With r²SCAN with HSE06 band edges, we obtain for the point defect S_Se in Na₂Se₃ (space group Pnma, no. 62) (4c site at fractional coordinates (0.25, 0.25, 0.84), growth optimized for forming this defect) (remark: further charges may be stable) a defect formation energy ΔHD,q (q = 0, EF = EV) of 0.07 eV.
With WC, we obtain for the Ag₂S₃(1 0 0) surface (space group Fdd2, no. 43) (6.0 Å slab) a computed minimum direct band gap of 1.049 eV.
Calculations on U2TaS6 (space group P21/c) with DFT-r2SCAN yield a formation energy relative to the convex hull of 21 meV atom⁻¹, an atomisation energy per atom of 5.66 eV per atom, a ρ_calc of 7.18 g/cc and a formation enthalpy with spin-orbit coupling of -1.582 eV per atom.
Calculations on ScAu₂Sb (space group P4/mmm, no. 123) with DFT-r2SCAN yield a N_3d(EF) of Sc in states/(eV·Sc atom) of 0.81, a N_5d(EF) of Au in states/(eV·Au atom) of 0.11, a N_5s(EF) of Sb in states/(eV·Sb atom) of 0.014 and a N_5p(EF) of Sb in states/(eV·Sb atom) of 0.21.
Calculations on vanadium on the zinc site in Zn₄V₂O₉ (space group P2₁, no. 4) (Wyckoff site 2a, x = 0.28, y = 0.7, z = 0.39) with DD-RSH-CAM yield an E(2+/1+) - E_VBM of 2.70 eV and an E_CBM - E(2+/1+) of 2.95 eV.
With isotropic Eliashberg theory in r²SCAN, we obtain for SmThN₂ (space group R-3m, no. 166) an isotropic Eliashberg Tc (r2SCAN) of 0.9 K.
Calculations on the point defect V_Mg⁰ (next to 3 Ga and 6 Mg) in BaMg₃Ga₂ (space group P-1, no. 2) (36-atom host supercell, chemical potentials taken from the elemental phases) with DFT-HSE06 (remark: doubtful: it includes the strain energy of another functional's geometry) yield an E_form of 1.3 eV.
As measured, KCoO2 (P4/nmm) has a volume of 14.36 Å³/atom (diffraction). With r²SCAN+U+rVV10, we obtain for KCoO2 (space group P4/nmm) an average volume per atom of 14 Å³ per atom.
Calculations on MgSnAsP (space group I2₁2₁2₁, no. 24) with r²SCAN+SOC yield an intrinsic Seebeck coefficient along the a axis at 900 K of -438 μV/K, an intrinsic Sbb(900 K) of -450 μV/K and an undoped thermopower at 900 K with ∇T along c of -400 μV/K.
With DFT-r2SCAN, we obtain for Ge(PO₄)F (space group Pnma, no. 62) (at 600 kelvin) a lattice component of thermal conductivity (κl) of 4.3 W m-1 K-1, a lattice contribution to thermal conductivity in the isotopically pure limit of 4.3 W m-1 K-1, a lattice thermal conductivity at a grain size of 100 nm of 3.6 W m-1 K-1, a lattice heat diffusivity of 1.3 mm²/s, a constant-volume heat capacity of 3.27 MJ/(m³ K) and a heat-capacity-weighted anharmonic linewidth-to-frequency ratio in percent of 3.7.
Calculations on In₃AlN₂P₂ (space group Cm, no. 8) with DFT-PBEsol yield a cell length a of 13.82 angstrom, a b-axis length of 3.786 angstrom, a c-axis lattice parameter of 6.454 angstrom, a ρ_calc of 5.114 g/cc, an avg. NN distance rNN of 2.151 angstrom and a β (conventional cell) of 117.5 deg.
With DFT-HSE06, we obtain for ZrNbC (space group P-3m1, no. 164) (at 5 gigapascals) a computed VBM–CBM gap of 0.0 eV.
Calculations on Zr₆SnSb (space group Amm2, no. 38) with DFT-r2SCAN yield a formation energy of -0.4 eV per atom.
With DFT-r2SCAN, we obtain for Y₆GeS₅ (space group C2/m, no. 12) a resistivity × MFP, worst axis of 16.1 ×10⁻¹⁶ Ω m².
With DFT-r2SCAN, we obtain for NiWS₄ (space group P2/c, no. 13) a formation energy of -0.4 eV per atom.
Calculations on TiAs₂ (space group C2/m, no. 12) with DFT-r2SCAN yield a real relative permittivity (n² − k²) at 633 nm of 6.2 and an imaginary relative permittivity (2nk) at 633 nm of 20.
With r²SCAN+SOC, we obtain for CdIn₄P₄S (space group R3m, no. 160) (remark: The undoped crystal's own electrons and holes change the coefficient by 10 μV/K or more up to 10¹⁸ per cm³ at 900 K, and the second set's often at heavier doping and lower temperature too. Those values hang on the gap, and on giving electrons and holes the same relaxation time. r2SCAN usually makes a gap too narrow. HSE06 gives these bands a gap of 1.28 eV) an intrinsic carrier concentration at 600 K of 1.5e+15 cm⁻³ and an intrinsic carrier concentration at 900 K of 6e+16 cm⁻³.
With r²SCAN shifted to the HSE06 gap, we obtain for Li6OF4 (space group Cmcm) a n∞ of 1.45, a high-frequency dielectric constant ε∞ of 2.10, a n(589 nm) of 1.46, a birefringence in the long-wavelength limit of 0.029, an optical anisotropy Δn (589 nm) of 0.031 and a constringence of 81.
Calculations on LuFe₂B₂ (space group I4/mmm, no. 139) with DFT-r2SCAN yield a main component Vzz of the EFG tensor at B of 0.01 ×10²¹ V/m².
Calculations on melt-quenched amorphous Y₁₈.₂Si₁₀.₅Zr₇.₆O₆₃.₆ with r²SCAN+rVV10 (remark: a learned potential made the glass) yield a Cahill-Watson-Pohl minimum thermal conductivity at room temperature of 1.0 W m-1 K-1, a Cahill–Pohl κ_min in the high-temperature limit of 1.2 W m-1 K-1, a P-wave velocity VP of 5.72 km s⁻¹ and a shear wave speed of 3.02 km s⁻¹.
As measured, SiS (phase not stated) has a density of 1.85 g/cm³. Calculations on SiS (space group Cmc2₁, no. 36) with r²SCAN+rVV10 yield a formation energy relative to the convex hull of 76 meV atom⁻¹, an atomisation energy per atom of 4.44 eV per atom and a ρ_calc of 2.26 g/cc.
With WC, we obtain for HfScZn₂ (space group Fm-3m, no. 225) (lattice parameters set to HfTiZn₂ values) a frequency of the lowest Γ-point optical mode (negative values denote imaginary frequencies) of 159.5 1/cm.
With DFT-r2SCAN, we obtain for Cs2Al2O(OH)6 (space group Aea2) a H 1s electron count per atom (filled states) of 0.3 and a DOS-weighted average of E − E_VBM over occupied H 1s states of -5.36 eV.
Calculations on GeO2 (space group Ama2) with DFT-r2SCAN (remark: signs depend on the cell's orientation) yield a r42 Pockels coefficient of -1.74 pm/V, a r13 Pockels coefficient of 1.71 pm/V, a r51 Pockels coefficient of 1.68 pm/V, a r23 Pockels coefficient of -1.46 pm/V and a r33 Pockels coefficient of -0.18 pm/V.
Calculations on Sr₃GeO(100) grown on RhF₃(10-14) with r²SCAN+rVV10 yield an interface separation energy of 3.19 J/m² and a shortest film–substrate distance of 2.36 angstrom.
With DFT-r2SCAN, we obtain for Sr₃InO (space group Pm-3m, no. 221) an incompressibility of 43 GPa.
With r²SCAN+U, we obtain for Rb₂UI₂Cl₄ (space group I4/mmm, no. 139) a valence-band effective DOS at room temperature of 6e+20 cm⁻³, a splitting between the top valence band and the next same-spin band of 0.00 eV and a depth of the opposite-spin valence-band top below the VBM of 0.63 eV.
Calculations on the point defect Au_Bi⁰ (next to 6 Au and 1 Ge) in Au₄GeBi₂ (space group P2₁/m, no. 11) (28-atom host supercell, chemical potentials taken from the elemental phases) with SevenNet-l3i5 (machine-learned potential) yield an E_form of 0.4 eV.
Calculations on CrSi2-type HfSn₂ with r²SCAN+rVV10 yield a net magnetization of 0.0 Bohr magnetons per atom.
With HSE06+SOC, we obtain for spinel CuInSnS₄ (space group Imma, no. 74) a Seebeck coefficient at zero doping and T = 900 K of -411 μV/K.
Calculations on VNbWC3 (space group I4mm) (+0.5% uniaxial strain along [100]) with DFT-r2SCAN (remark: without LO-TO splitting) yield a highest Γ-point phonon frequency of 754 1/cm.
Calculations on the point defect N_O in β-PbO (space group Pbcm, no. 57) with r²SCAN+rVV10 with HSE06 band edges yield a ZPL (e⁻ capture at q = 0) of 1.83 eV, a reorganization energy for electron capture by the q = 0 defect of 0.43 eV, a mean phonon energy ħω for electron capture at q = 0 of 35 meV and a photoluminescence peak energy for radiative recombination of a conduction-band electron with the defect in charge state 0 of 1.40 eV.